Reported measurements

| formula | cell volume V, measured |
|---|---|
| BaRe2H2O9 (P-1, 56 atoms per cell, 292 K, diffraction) | 841.1 Å³, or 15.02 Å³ per atom |
| SnP2O7 (K6_1 type, Pa-3, Z = 4) | 512 Å³, or 12.80 Å³ per atom |
| Ba2CaMoO6 (Fm-3m, 40 atoms per cell) | 588.5 Å³, or 14.71 Å³ per atom |
| CuNbN2 (R-3m, hexagonal axes, Z = 3, powder) | 148.6 Å³, or 12.39 Å³ per atom |
| BaSe (rocksalt, Fm-3m, Z = 4) | 289.6 Å³, or 36.20 Å³ per atom |
| PSBr3 (D1_1 type, Pa-3, 40 atoms per cell) | 1349 Å³, or 33.73 Å³ per atom |
| LuCoGa5 (HoCoGa5-type tetragonal, P4/mmm, 7 atoms per cell, single crystal) | 117.6 Å³, or 16.80 Å³ per atom |
| YCo3B2 (P6/mmm, 6 atoms per cell, diffraction) | 66.04 Å³, or 11.01 Å³ per atom |
| UO3 (γ, I41/amd, Z = 16) | 950.8 Å³, or 14.86 Å³ per atom |
| C11H9Br2O2 (C2/m, 96 atoms per cell, 100 K, diffraction) | 1075 Å³, or 11.20 Å³ per atom |
| PuTe (Fm-3m, 8 atoms per cell, diffraction) | 232.7 Å³, or 29.09 Å³ per atom |
| Cs2NaEuCl6 (elpasolite (cubic K2NaAlF6 type), Fm-3m, Z = 4, powder X-ray diffraction) | 1263 Å³, or 31.58 Å³ per atom |
| EuCd2As2 (trigonal layered, P-3m1, Z = 1, powder XRD Rietveld refinement) | 125.1 Å³, or 25.01 Å³ per atom |
| Eu3S4 (Th3P4 type, I-43d, 28 atoms per cell) | 622.2 Å³, or 22.22 Å³ per atom |
| CuCrS2 (rhombohedral, R3m, hexagonal axes, 12 atoms per cell) | 196.7 Å³, or 16.39 Å³ per atom |
| C6H13ONCl2 (P-1, Z = 2, 120 K, diffraction) | 439 Å³, or 9.54 Å³ per atom |
| H6C5N2O4 (P-1, Z = 2, 293 K, diffraction) | 335.9 Å³, or 9.88 Å³ per atom |
| NO2 (NO2 type (C26), cubic, Im-3, Z = 12) | 469.1 Å³, or 13.03 Å³ per atom |
| TiFe2 (MgZn2 type, P63/mmc, Z = 4, 69.5 at% Fe) | 154.9 Å³, or 12.91 Å³ per atom |
| EuH5C4SN2O7 (P21/c, 80 atoms per cell, 293 K, diffraction) | 851.2 Å³, or 10.64 Å³ per atom |
| RbW3O9 (P63/mcm, 26 atoms per cell, diffraction) | 358.7 Å³, or 13.80 Å³ per atom |
| V2PC (P63/mmc, Z = 2) | 89.55 Å³, or 11.19 Å³ per atom |
| Rb2Te (Fm-3m, Z = 4, powder) | 612 Å³, or 51.00 Å³ per atom |
| LuFe2O4 (rhombohedral layered, R-3m, hexagonal axes, Z = 3, 300 K, hexagonal setting, diffraction) | 259.3 Å³, or 12.35 Å³ per atom |
| C7H7ClN2 (P-1, 34 atoms per cell, 298 K, diffraction) | 368.9 Å³, or 10.85 Å³ per atom |
| CaTiF5 (C2/c, 28 atoms per cell, 293 K, diffraction) | 418.3 Å³, or 14.94 Å³ per atom |
| CaMn2Ge2 (I4/mmm, Z = 2, 270 K, neutron powder diffraction) | 187.4 Å³, or 18.74 Å³ per atom |
| BaSe (Fm-3m, Z = 4, quoted experimental value) | 286.8 Å³, or 35.86 Å³ per atom |
| Os (P63/mmc, 2 atoms per cell, diffraction) | 27.98 Å³, or 13.99 Å³ per atom |
| NdSi2Ni2 (I4/mmm, 10 atoms per cell, diffraction) | 154.7 Å³, or 15.47 Å³ per atom |
| PBrNF (Cmc21, 48 atoms per cell, diffraction) | 1014 Å³, or 21.12 Å³ per atom |
| Ca3Al2H12O12 (Ia-3d, Z = 8, 200 K, diffraction) | 1978 Å³, or 8.53 Å³ per atom |